DFT results

1. InCrO4F (space group C2/m): r2SCAN mean atoms-in-molecules (AIM) charge on In 2.15 e, mean atoms-in-molecules (AIM) charge on Cr 2.25 e, mean atoms-in-molecules (AIM) charge on O -0.92 e, mean atoms-in-molecules (AIM) charge on F -0.74 e
2. Pd6Si (space group P4/mmm): WC calculated electronic band gap 0.00 eV
3. BaAsSi (space group P-6m2): vdW-DF3-opt2 heat of formation -0.56 eV/atom
4. potassium tetrabromoindate (space group Pnna): r2SCAN+rVV10 pressure coefficient of the band gap dE_g/dP -6.4 meV/GPa, calculated bandgap volume deformation potential α_V 0.09 eV, calculated volume deformation potential of the minimum direct band gap 0.09 eV, modulus of hydrostatic compression 13.7 GPa
5. Cu4Mo5O17 (space group P-1), electrons: HSE06 with spin–orbit coupling (remark: The electrons are so heavy that they may hop rather than move in bands, which the calculation assumes) Seebeck coefficient α for a doping density of 1e+18/cm³ at 900 K -780 μV K⁻¹, Seebeck coefficient α for a doping density of 1e+19/cm³ at 900 K -585 μV K⁻¹, Seebeck coefficient α for a doping density of 1e+20/cm³ at 900 K -387 μV K⁻¹, Seebeck coefficient α for a doping density of 1e+21/cm³ at 900 K -192 μV K⁻¹
6. ErHg2In (space group Fm-3m): r2SCAN resistivity ρ at 300 K 28.1 μΩ-cm
7. NbCu (space group P4/mmm): PBEsol resistivity ρ at 300 K 12.9 μΩ-cm
8. BaUTe4 (space group C2/m): r2SCAN+rVV10 DOS at E_F with SOC 0.23 per eV per atom
9. tetragonal CdGeAs2(110)/tetragonal AlInAs2(100) [zincblende (110)] heterostructure: r2SCAN+rVV10 with dielectric-dependent hybrid r2SCAN band edges (remark: not checked against measurements) valence band offset ΔE_v (positive if lower in the substrate) 0.27 eV, conduction band offset ΔE_c (positive if lower in the substrate) -0.87 eV
10. Sr4N2Br (space group R-3m): r2SCAN+rVV10 minimum strontium–nitrogen bond distance d_min 2.60 Å, minimum strontium–bromine bond distance d_min 3.23 Å
11. Ba3SrRe2O9 (space group P63/m): HSE06 maximum absolute local magnetic moment on Re (atomic-sphere integration) 0.39 Bohr magnetons
12. K2HgS2 (space group Pbcm): r2SCAN+rVV10 shear modulus μ 9.8 GPa, Young's modulus (Y) 25.2 GPa, Poisson's ratio (μ) 0.29, ρ 3.83 g cm⁻³, modulus of hydrostatic compression 18.4 GPa, universal anisotropy index (5G_V/G_R + K_V/K_R − 6) 0.56
13. MgRuZn6 (space group C2/m): r2SCAN occupation n_4d per Ru atom 8.1, ruthenium 4d band centre (filled states only, Fermi level at zero) -1.90 eV, occupation n_3d per Zn atom 10, zinc 3d band centre (filled states only, Fermi level at zero) -7.74 eV
14. antiperovskite Mn3PdN: PBEsol a-axis resistivity at 300 K 59 μΩ-cm, c-axis resistivity at 300 K 120 μΩ-cm
15. SrCaSi (space group Pnma), 600 K: r2SCAN 50% thermal conductivity accumulation frequency at 100 nm grain size 54 cm-1, 90% thermal conductivity accumulation frequency at 100 nm grain size 176 cm-1
16. BaMgPt2Al (space group I-4m2): PET-OMAD-S (machine-learned potential) Voigt–Reuss–Hill shear modulus 29.86 GPa, Young's modulus E in the Hill approximation 79.72 GPa, single-crystal elastic constant C11 115.9 GPa, single-crystal elastic constant C12 56.38 GPa, single-crystal elastic constant C13 64.68 GPa, single-crystal elastic constant C33 122.8 GPa
17. MnAl3 (space group P-6m2), temperature: 1000: PET-OMat, by classical dynamics at 300 K linear expansion coefficient α at 300 K from uMLIP molecular dynamics 15.5 10⁻⁶/K
18. ordered Sr0.5Ca0.5Be2N2 (space group P-3m1): a hybrid's calculation of manganese's light (HSE06 ΔSCF on r2SCAN+U's structure, scaled to measurement) emission energy E_em of Mn²⁺ 1.632 eV
19. ordered In1.5Al0.5F3 (space group Fmmm): HSE06 calculated electronic band gap 1.76 eV
20. LaSc3Fe (space group Pm-3m): r2SCAN bare conduction-electron plasma energy E_p 2.86 eV, energy of the lowest plasmon mode 12.19 eV, percentage of solar radiation absorbed by an opaque slab 44 %, luminous transmittance of a 10 nm thick film 19 %, average interband contribution to Im(ε) in the 800–2500 nm range 25
21. Mg2OS (space group Cm): GW (G₀W₀@r2SCAN) calculated lowest direct band-gap energy E_dir 4.345 eV
22. ordered VRhAs0.75P0.25 (space group Pm): PBEsol net magnetic moment μ 0.30 μ_B/atom
23. ZnSe3O9 (space group Cc): r2SCAN elastic modulus c44 12.5 GPa, elastic modulus c55 11.5 GPa, elastic modulus c66 8.1 GPa, elastic modulus c15 -9.7 GPa, elastic modulus c25 -1.6 GPa, elastic modulus c35 -12.4 GPa
24. zirconium orthogermanate (space group I41/a): r2SCAN particle elongation (Gibbs–Wulff construction) 1, equilibrium crystal shape (ECS) flatness 1.331, dominant facet family's share of the equilibrium crystal shape (ECS) area 35 %, mean specific surface energy of the Wulff polyhedron 1.41 J/m2, ΔE_f (5 nm particle) -2.684 eV/atom, sphericity (Wulff construction) 0.95
25. Ni(111)/fluorite-structured SrF2(110) stack: r2SCAN+rVV10 (remark: this method failed a lab check: a work of adhesion's change between two substrates) interfacial cleavage energy 0.52 J/m2, work of adhesion W_ad (at most 2γ_metal) 0.52 J/m2, wetting angle θ 142 °
26. AlSnO(BO3) (space group Pnma): r2SCAN bulk modulus K 99 GPa
27. NiRuIrPt (space group P4mm): r2SCAN μ_0M 0.14 T, spin polarization ratio at the Fermi level -30 %
28. Ge3(PO4)F3 (space group P1): r2SCAN E above hull 16 meV atom⁻¹, energy of cohesion 4.64 eV/atom, ρ 3.41 g cm⁻³
29. RbHgBi (space group P63/mmc): r2SCAN+rVV10 heat of formation -0.38 eV/atom
30. Cu3CdCl8 (space group C2/m): HSE06 calculated electronic band gap 2.26 eV
31. BaZn5(110) surface (space group Cmcm), terminated by a half layer of Zn, with Zn beneath: r2SCAN vacuum work function 3.22 eV
32. Mg3Zr2 (space group R-3m), (0001) plane strained biaxially by +2%: PBEsol lowest q = 0 optical phonon frequency ν_opt (minus sign if imaginary) 65.29 cm-1